DFT-r2SCAN run on Mn5C2 in C2/c finished: atomic volume = 10.3 Å³ per atom; vs lab value: volume = 9.66 Å³/atom (298 K, diffraction)